We ran HISS on LaHS₂ (P2₁/m) (remark: without LO-TO splitting) and found that its ω_max(Γ) is 2783 1/cm.
When CrCo6Al5 (Cmmm) is calculated with DFT (r2SCAN), the ρλ along the worst axis is 29.8 ×10⁻¹⁶ Ω m².
When stannic sulfide (Fd-3m) is calculated with r²SCAN+D3(BJ), the minimum optical phonon frequency ω_min at the Γ point (imaginary modes negative) is 63.14 1/cm.
When NbW₃Fe₈ (P3m1) is calculated with DFT (r2SCAN), the magnetic moment on the niobium atom is -0.08 μB.
When Ni2SiO4 (Fd-3m) (+3% biaxial strain in the (001) plane, other dimensions held) is calculated with DFT (r2SCAN), the net magnetic moment μ is 0.6 μB per atom.
When C₆H₁₈N₂O₁₀Te₂V₂ (P2₁/c) is calculated with r²SCAN+U+rVV10, the hole effective mass along the c axis is 2.2 m_e and the effective hole mass parallel to b is 12 m_e.
When Ba₂Pt₆SnP (C2/m) is calculated with DFT (r2SCAN), the unscreened Drude plasma frequency ħω_p is 3.50 eV, the lowest bare plasma energy over all polarisations is 2.61 eV, the lowest plasmon energy is 11.57 eV, the solar absorptance of an opaque sample is 46 %, the visible transmittance T_vis at a film thickness of 10 nm is 26 % and the width of the energy range where the principal components of Re ε differ in sign is 0.00 eV.
When substitutional Mg on the Bi site (Mg(Bi)) in Bi₂P₄O₁₃ (C2/c) is calculated with hybrid DFT (HSE06) (remark: further charges may be stable), the acceptor ionization energy (0/1-) is 0.64 eV and the (0/1-) level's depth below the conduction band minimum is 5.70 eV.
We ran DFT (r2SCAN) on beta-pyrochlore CsW₂O₆ and found that its ΔE_f is -2.3 eV atom⁻¹.
We ran r²SCAN+U+rVV10 on caesium nickel chloride (P6₃/mmc) (300 K) and found that its v_median of heat carriers along the axis of largest κ is 2.2 km/s and its median phonon scattering time for heat-carrying modes in the direction of best heat conduction is 2.6 ps.
When BaRhF6 (R-3) is calculated with DFT (r2SCAN), the saturation magnetic polarisation J_s is 0.092 T.
We ran r²SCAN+rVV10 on CdSe2 (P-421m) and found that its ΔE_f is -0.4 eV atom⁻¹.
We ran r²SCAN+rVV10 on CsAm2Cl8 (C2/m) and found that its D(E_F) is 0.63 per eV per atom.
We ran DFT (r2SCAN) on BaZnGa₆ (P4/mmm) and found that its temperature coefficient of resistivity at 300 K is 0.35 % per K, its electrical resistivity at 77 K is 3.9 μΩ-cm, its 8 nm wire resistivity at 300 K along the best of three axes is 32 μΩ-cm, its current-weighted electron mean free path at 300 K is 9.3 nm, its Drude lifetime τ_D at T = 300 K is 8.7 fs and its electronic thermal conductivity from the Wiedemann–Franz law at 300 K is 37 W/m·K.
We ran DFT (r2SCAN) on Mg₈Pt₄B (Fd-3m) and found that its atomic volume is 18 Å³ per atom.
When stannous selenide (P2₁/m) is calculated with hybrid DFT (HSE06), the high-frequency dielectric constant is 16.5, the RI is 4.06, the n_max − n_min is 0.512, the sub-gap reflectivity R is 0.366 and the electronic part of the polarisability (α_el) is 10.7 Å³ per formula unit. In experiments on SnSe (Pnma), the electronic permittivity is 18 (single crystal, along b, 295 K, far-infrared reflectance) and the refractive index is 3.8 (at 589 nm).